Computed values

Within HSE, a pair made of a substitutional fluorine impurity at the sulfur site and a substitutional carbon impurity at the sulfur site in molybdenite (MoS2) (P6_3/mmc) (remark: at or just beyond a band edge in HSE06) is found to have a donor level (+/0) above Ev of -0.05 eV, a donor level (+/0) below Ec of 1.49 eV, a triple acceptor level (2-/3-) above Ev of 1.48 eV and a triple acceptor level (2-/3-) below Ec of -0.04 eV. Within r²SCAN+U+rVV10, monoclinic MnHClF2 (P2_1/m) is found to have an energy above the convex hull of 49 meV atom⁻¹ and a D_calc of 3.23 g/cm^3. Within r²SCAN with HSE06 band edges, a germanium-on-scandium antisite defect in tetragonal ScGeSbO6 (P4_2nm) (in the growth regime where the defect forms most readily) (remark: further charges may be stable) is found to have a defect formation energy with EF halfway between the VBM and CBM of -0.57 eV. rhombohedral NaY2US6 (R3) was studied in r²SCAN+rVV10, where its electron band mass equals 7.60 m₀. rhombohedral La2Pt2Zn15 (R-3m) was studied in r²SCAN, where its density of states at the Fermi energy including spin-orbit interaction equals 0.35 per eV per atom and its cohesive energy per atom with spin-orbit coupling (SOC) equals 2.51 eV atom⁻¹. Within r²SCAN+U, rhombohedral MgCrF6 (R-3) is found to have a chromium 3d occupation number per atom of 3.6, a centroid of the occupied Cr 3d PDOS (E_VBM = 0) of -3.32 eV, a fluorine 2p occupation number per atom of 5.6 and a centroid of the occupied F 2p PDOS (E_VBM = 0) of -3.04 eV. Within r²SCAN, orthorhombic BiInO3 (Pnma) is found to have a D_calc of 8.952 g/cm^3, a mean nearest-neighbour distance of 2.187 angstrom, a cell parameter a of 6.046 angstrom, a b of 8.133 angstrom, a lattice constant c of 5.610 angstrom and a Bi–neighbour distance averaged over the 8 closest atoms of 2.598 angstrom. In the lab, it shows a = 5.955, b = 8.386, c = 5.602 Å (diffraction, on the paper's own axes). Within r²SCAN, Hf2NiP (P21/m) is found to have a net spin moment of 0.00 μB per atom. Within r²SCAN, rhombohedral Nb2Cr3Mn (R-3m) is found to have a bulk resistivity times mean free path along the axis where the product is largest of 14.3 ×10⁻¹⁶ Ω m² and a transport spin polarization Pt of -12 %. The (10-11) surface plane of rhombohedral Ir3Co2 (R-3m) (6.9-Å-thick slab) was studied in r²SCAN, where its D(E) averaged from about 0.2 eV below to about 0.2 eV above EF equals 1.121 states/eV per atom, its spin polarisation near the Fermi level equals -27.43 % and its maximum local spin moment equals 2.208 μB. Within r²SCAN+rVV10, the Cu3Au(111)/RhSi(110) interface is found to have a work of interfacial separation per unit area of 2.71 J m⁻², an adhesion energy Wad (capped at twice the metal's surface energy) of 2.71 J m⁻², a Young contact angle θY of 48 degrees and an interfacial spacing d of 1.63 angstrom. Within r²SCAN, hexagonal YInO3 (P6_3/mmc) is found to have a density of states effective mass for electrons of 0.36 m₀, an effective density of states in the conduction band at 300 K of 5.4e+18 cm^-3, an energy separation between the two lowest conduction bands of 0.90 eV, a hole effective mass mp* of 2.6 m₀, a hole DOS effective mass of 9.7 m₀ and a valence-band effective DOS at 300 K of 7.6e+20 cm^-3. LiAgAl2S4 (I-42m) was studied in vdW-DF2, where its B0 equals 52 GPa. Within r²SCAN, trigonal Tl3CaCu2F9 (P-3m1) is found to have a first-neighbor distance r(Cu–F) of 2.02 angstrom, a first-neighbor distance r(Ca–F) of 2.24 angstrom and a first-neighbor distance r(Tl–F) of 2.92 angstrom. Within r²SCAN, amorphous W80N20 (remark: a learned potential made the glass; this method failed its lab check) is found to have a thermal conductivity at 600 K of 9.40 W/mK. Within r²SCAN, ScSi3N5 (Pna21) is found to have a D_calc of 3.32 g/cm^3, an energy above the convex hull of competing phases of 163 meV atom⁻¹ and a cohesive energy per atom of 5.98 eV atom⁻¹. Within r²SCAN+rVV10, tetragonal Tl2SeBr4Cl2 (I4/mmm) is found to have a main component Vzz of the EFG tensor at Tl of -2.09 ×10²¹ V/m², a η of the EFG at Tl of 0.00, a main component Vzz of the EFG tensor at Se of 6.83 ×10²¹ V/m², a η of the EFG at Se of 0.00, a main component Vzz of the EFG tensor at Br of 43.1 ×10²¹ V/m² and a η of the EFG at Br of 0.03. Within GGA-PBEsol, monoclinic Na4H4ClF7 (Cm) is found to have a ΔH_mix relative to NaHF2 (Pnnm) and NaHCl2 (Pnnm) of 19.04 meV atom⁻¹. orthorhombic Ca7In3N2 (Cmmm) was studied in r²SCAN, where its mean Bader effective charge QB of Ca equals 1.34 e, its mean Bader effective charge QB of In equals -1.74 e and its mean Bader effective charge QB of N equals -2.07 e. Within r²SCAN+rVV10, Y3Se4 (C2/m) is found to have a R(450 nm) of 21 %, a R(550 nm) of 15 %, a R(633 nm) of 11 % and a R(650 nm) of 11 %. Within GGA-PBEsol, weberite-type La3TaO7 (Cmcm) (-1% uniaxial strain along [100]) is found to have a calculated energy gap of 3.43 eV. Experiment gives unstrained La3TaO7 (orthorhombic weberite, Cmcm) a band gap of 4.6 eV. Within r²SCAN, V2IrB2 (Pnnm) is found to have an elastic stiffness C44 of 226 GPa, an elastic stiffness C55 of 220 GPa and an elastic stiffness C66 of 194 GPa. orthorhombic Ga2In2B2AsSb5 (Pmm2) (P = 3 GPa) was studied in GGA-PBEsol, where its D(E) averaged from about 0.4 eV below to about 0.4 eV above EF equals 0.073 states/eV per atom. Within GW (G₀W₀@r²SCAN), orthorhombic InGa3NP2As (Pmm2) ((001) biaxial strain, ε∥ = +3%, ε⊥ = 0) is found to have a calculated Eg (direct) of 0.507 eV.